DFT results

Compound  Space group  Case  Functional  Remark  Result  lab value
LaVO4  P6222  -  r2SCAN meta-GGA  -  average volume per atom 18 Å³/atom  LaVO4 (P21/c): volume 13.90 Å³/atom (293 K, diffraction)
ordered BaZn1.5Cd0.5O3  C2, No. 5  -  WC  -  average volume per atom 14 Å³/atom  -
La4N2S3  Pnnm, No. 58  -  r²SCAN + SOC  -  ni(900 K) 3.1e+16 per cm³  -
Cl6HfKTl  P-31c, No. 163  -  r²SCAN+rVV10  -  energy above the convex hull 62 meV atom⁻¹; crystal binding energy relative to isolated atoms 4.00 eV/atom; crystal density 3.73 g/cm3; spin-orbit-corrected formation energy per atom -1.996 eV/atom  -
Br4KTl2  P2/m, No. 10  -  r²SCAN+rVV10  -  energy separation to the next valence band of the same spin 0.58 eV  -
Ba6CaLa6LiNiO36W6  P1, No. 1  -  r²SCAN+U+rVV10  the magnetic order is undecided  maximum local moment m_max 1.12 μB; μ_0M_s 0.02 T; lowest energy among non-FM spin configurations, referenced to FM 0.0 meV per magnetic atom  -
CuGeLa5S4  R3m, No. 160  -  r2SCAN meta-GGA  the magnetic order is undecided  net magnetization 0.0 Bohr magnetons per atom  -
GaIrS2Sn  Cm, No. 8  -  r2SCAN meta-GGA  -  energy above the convex hull 76 meV atom⁻¹; crystal binding energy relative to isolated atoms 4.39 eV/atom; crystal density 7.41 g/cm3; spin-orbit-corrected formation energy per atom -0.555 eV/atom  -
C19H12ClN3O  P-1, No. 2  -  HSE06 hybrid DFT  -  calculated bandgap 2.8 eV  -
F6PdPt  P2_1/c, No. 14  -  r2SCAN meta-GGA  -  elastic tensor component C46 -2.2 GPa  -
Br2CeCl  Cmcm, No. 63  -  r²SCAN+rVV10  -  energy above the convex hull 19 meV atom⁻¹; crystal binding energy relative to isolated atoms 4.51 eV/atom; crystal density 4.77 g/cm3  -
K3Ca12Bi4Se3Br9  Pm-3n  -  r2SCAN meta-GGA  -  net magnetization 0.0 Bohr magnetons per atom  -
Au4CaPt2  I4/mmm, No. 139  -  r²SCAN+SOC  -  average volume per atom 18 Å³/atom  -
HfO2  Pca21  Si on Hf's site  r2SCAN meta-GGA  -  ε(+/0) − Ev 0.28 eV; ε(0/-) − Ev 4.11 eV; ε(-/2-) − Ev 4.37 eV  -
O8SiSr6  Fm-3m, No. 225  -  DFT (PBEsol)  -  c44 57.16 GPa; Voigt-Reuss-Hill Poisson ratio ν_VRH 0.246; longitudinal wave speed cL in a polycrystal 6.223 km/s; S-wave velocity of the polycrystalline material 3.610 km/s; θD from elastic constants 472.4 K  -
AlAu12Cu3  P4/mmm, No. 123  -  r2SCAN meta-GGA  -  ratio of absorption cross-section to particle volume for a small sphere suspended in water at wavelengths of 400 to 700 nm 28 μm²/μm³; ratio of absorption cross-section to particle volume for a small sphere suspended in water at wavelengths of 700 to 1350 nm 1.4 μm²/μm³  -